First-principles data

We ran r²SCAN on Hf₂TaC₂N (space group P-3m1, No. 164) and found that its bulk modulus is 283 GPa. We ran SevenNet-l3i5 (machine-learned potential) on Ti₂RuMo (space group P4/mmm, No. 123) and found that its bulk modulus is 189 GPa. When LiMg₃ScO₅ (space group R3m, No. 160) is calculated with r²SCAN, the bulk modulus is 111 GPa. We ran PET-OMAD-S (machine-learned potential) on HfAgSn (space group P-62m, No. 189) and found that its bulk modulus is 109 GPa. We ran GGA-PBEsol on ordered Cd₀.₅Zn₀.₅Te (space group P3m1, No. 156) and found that its bulk modulus is 45 GPa. We ran PET-OMAD-S (machine-learned potential) on Ru₂RhAl₃ (space group P-3m1, No. 164) and found that its bulk modulus is 200 GPa. In experiments on BaO (Fm-3m), the bulk modulus is 72 GPa (powder). When rock-salt barium oxide is calculated with GGA-PBEsol, the bulk modulus is 78 GPa. When Ni₃IrH (space group Pm-3m, No. 221) is calculated with r²SCAN, the bulk modulus is 249 GPa. When NbVFe2Sb2 (space group P-4m2) is calculated with GGA-PBEsol, the bulk modulus is 180 GPa. We ran MACE-MPA-0 (machine-learned potential) on ordered Hf₀.₂₅Zr₀.₇₅N (space group I4/mmm, No. 139) and found that its bulk modulus is 258 GPa. In experiments on LaH2 (Fm-3m), the bulk modulus is 66.7 GPa (at room temperature, by high-pressure x-ray diffraction). We ran PBE+D3(BJ) on cubic lanthanum dihydride and found that its bulk modulus is 66 GPa. When Hf₂VB₆ (space group R-3m, No. 166) is calculated with GGA-PBEsol, the bulk modulus is 269 GPa. When Rh3Te8 (space group R-3) is calculated with r²SCAN, the bulk modulus is 66 GPa. When Cu₃TeSe₃Cl (space group R3m, No. 160) is calculated with r²SCAN+rVV10, the bulk modulus is 54 GPa. We ran r²SCAN on K₃GeClF₆ (space group P6₃mc, No. 186) and found that its bulk modulus is 24 GPa. Measurements on PbSe (Fm-3m) at ambient pressure find a bulk modulus of 48.5 GPa. We ran GGA-PBE on rock-salt lead selenide (space group Fm-3m, No. 225) (pressurized to 4 GPa) and found that its bulk modulus is 64 GPa. When Ca₂Bi (space group I4/mmm, No. 139) is calculated with GGA-PBEsol, the bulk modulus is 34 GPa. We ran GGA-PBE on Ta₃AlC₂ MAX phase and found that its bulk modulus is 225 GPa. When Zn₄Te₃O (space group P-43m, No. 215) is calculated with GGA-PBEsol, the bulk modulus is 63 GPa. We ran PET-OMat-S (machine-learned potential) on Ti₂Nb₂C₃N (space group I4/mmm, No. 139) and found that its bulk modulus is 276 GPa. We ran SevenNet-l3i5 (machine-learned potential) on SnGeSi₄O₁₂ (space group C2, No. 5) and found that its bulk modulus is 33 GPa. In experiments on AgGaS2 (I-42d), the bulk modulus is 60 GPa (chalcopyrite). We ran PET-OMAD-S (machine-learned potential) on chalcopyrite silver gallium sulfide (space group I-42d, No. 122) and found that its bulk modulus is 68 GPa. We ran GGA-PBEsol on TaWMoP₃ (space group P-6, No. 174) and found that its bulk modulus is 236 GPa. We ran r²SCAN on Heusler Ni₂TaAl and found that its bulk modulus is 211 GPa.